Computed values

ThOSe (P4/nmm) / RPBE / average volume per atom: 19.7 A^3/atom [experimental value: volume 18.88 Å³/atom (100 K, diffraction)]
NaCaMgInBr6 (R3) / HSE03+SOC / average volume per atom: 31.4 A^3/atom
MoCrGaTe₄ (R3m, rhombohedral) / r2SCAN meta-GGA / average volume per atom: 25.9 A^3/atom
Hg2Ga2O5 (R3m) / DFT-LDA / average volume per atom: 12.5 A^3/atom
TiFeO₃ (Cc, monoclinic) / r2SCAN+U / average volume per atom: 10.5 A^3/atom [experimental value: TiFeO3 (R-3): volume 10.53 Å³/atom (diffraction)]
Hf3ZrC2 (R-3m) / r2SCAN meta-GGA / average volume per atom: 16.6 A^3/atom
CuMgNa₂H₅ (Cmc2₁, orthorhombic) / r2SCAN meta-GGA / average volume per atom: 11.4 A^3/atom
HfSSe (P63mc) / DFT-LDA / average volume per atom: 22.4 A^3/atom
Fe₂Zr₃Si₃ (Cmcm, orthorhombic) / r2SCAN meta-GGA / average volume per atom: 16.0 A^3/atom
Pu₂SeF₄ (R3̄m, rhombohedral) / r2SCAN+U / average volume per atom: 16.0 A^3/atom
InHfSc₂ (P4/mmm, tetragonal) / HSE06 hybrid DFT / average volume per atom: 23.0 A^3/atom
L21 CrRu₂Si / r2SCAN meta-GGA / average volume per atom: 12.7 A^3/atom